[r2SCAN+U] Mn7F16 (space group R-3): m* of holes parallel to the (001) plane = 5.8 m_e, c-axis hole effective mass = 29 m_e
[r2SCAN+rVV10] GaCr8Te16 (space group P-4m2): site magnetic moment (max.) = 3.02 μB, saturation magnetic polarisation Js = 0.37 T, absolute DOS spin polarization at EF = 21 %, energy of the lowest non-ferromagnetic order relative to the ferromagnetic state = 26 meV per magnetic atom
[r2SCAN] Ti0.64Nb0.22Hf0.14Ox glass (remark: a learned potential made the glass): static k value = 26.397
[HSE06] YBiZrO4Cl2 (space group I4mm): calculated band-gap energy = 4.09 eV
[HSE06] K2BePo2 (space group Ibam): calculated band-gap energy = 2.47 eV
[r2SCAN] La2Pd2O5 (space group P42/m), evaluated at temperature T = 300 K: upper cut-off frequency enclosing 50% of the integrated spectral thermal conductivity κ(ω) = 53 cm-1, upper cut-off frequency enclosing 90% of the integrated spectral thermal conductivity κ(ω) = 150 cm-1
[r2SCAN] Dy3Ir3Ga8 (space group Immm): optical dielectric constant (real part, 633 nm) = 6.7, Im(ε) at 633 nm = 20
[r2SCAN+rVV10] K4MgI6 (space group Im-3m): formation enthalpy = -1.51 eV/atom
[HSE06+SOC] B2 calcia, mobile electrons: maximum S²σ/τ at 300 K = 8.7 ×10¹⁰ W/(m K² s), maximum S²σ/τ at 600 K = 25 ×10¹⁰ W/(m K² s), maximum S²σ/τ at 900 K = 46 ×10¹⁰ W/(m K² s)
[PBEsol] CuAu3Ag2In4Sn2 (space group C2) (remark: doubtful: a label or description may not fit the structure that was computed): N(E) within ~0.4 eV of EF = 0.396 states/eV per atom, energy per atom referenced to the Fmm2 atomic arrangement = 0.710 meV per atom
[r2SCAN+rVV10 with HSE06 band edges] Ag3TaS4 (space group P-43m), P atom occupying a S lattice site (PS), defect formation energy minimized over growth conditions: ΔHf (EF = E_VBM + Eg/2) = 2.24 eV
[r2SCAN] FePdAs6 (space group C2/m): formation enthalpy = -0.22 eV/atom
[r2SCAN shifted to the HSE06 gap] magnesium tungsten oxide (space group Pbcn): n (E ∥ a, λ = 589 nm) = 2.21, nb(589 nm) = 2.06, refractive index nc at 589 nm = 2.23; vs measured: MgWO4 (P2/c): refractive index 2.2027 (at 633 nm, greatest principal value, prism coupler), refractive index 2.0478 (at 633 nm, middle principal value, prism coupler)
[r2SCAN+rVV10] Hf-Si-O-N glass (cation ratio Hf:Si = 85:15, N/(N+O) = 0.5) (remark: a learned potential made the glass): harmonic phonon specific heat at 500 K = 0.315 J/(g K), harmonic phonon specific heat at 600 K = 0.327 J/(g K)
[LDA] NaCl-type yttrium antimonide: N(E) within ~0.2 eV of EF = 0.147 states/eV per atom, polycrystalline shear modulus in the Voigt-Reuss-Hill approximation = 41.05 GPa, modulus of elasticity (Hill average) = 103.7 GPa, C11 = 182.2 GPa, C12 = 18.15 GPa, C44 = 24.80 GPa
[r2SCAN] K3TeO3F3 (space group R3): Pugh ratio (K/G) = 2.17, longitudinal acoustic velocity = 4.19 km s⁻¹, shear wave velocity = 2.24 km s⁻¹, Debye-averaged speed of sound = 2.50 km s⁻¹, Debye temperature = 289 K, glass limit of κ_lat = 0.73 W/m-K
[r2SCAN] Ti8C3N3S2 (space group P-3m1): Ti–C nearest-neighbor distance = 2.09 angstrom, Ti–N nearest-neighbor distance = 2.11 angstrom, Ti–S nearest-neighbor distance = 2.47 angstrom
[PBEsol] ScIrGa2 (space group Cmcm), P = 3 GPa (remark: without LO-TO splitting): top zone-centre optical mode = 245 cm-1
[MS-PBEl] HfCu4Zn (space group F-43m), -1% uniaxial strain along [110]: calculated band-gap energy = 0.00 eV
[a search for surface states (r2SCAN)] Ag3PTe4 (space group Pmn21) (remark: may differ on a face or cut of like energy; a narrow gap among heavy atoms, without spin-orbit coupling): calculated extent of unoccupied surface states into the band gap = 0.00 eV, calculated band gap narrowing due to occupied surface states = 0.00 eV, calculated energy range of the band gap covered by surface states = 0.00 eV
[r2SCAN] SrAcB12 (space group Fm-3m): reflection dip wavelength λ_dip = 730 nm, reflectivity at the bottom of the spectral dip = 3 %
[rev-vdW-DF2] Hf2PtS2Se4 (space group Cm), +1% uniaxial deformation along [001]: average volume per atom = 23.1 A^3/atom
[r2SCAN] Ti6Ni7 (space group R-3m): ⟨ε2^inter⟩ (λ = 800–2500 nm) = 60.9, average C_abs/V of a small sphere in water (λ = 700–1350 nm) = 3.5 μm² per μm³, average C_abs/V of a small sphere in water (λ = 400–700 nm) = 12.5 μm² per μm³
[r2SCAN] Sr2Ti2SbAsOF2 (space group I4mm): K0 = 76 GPa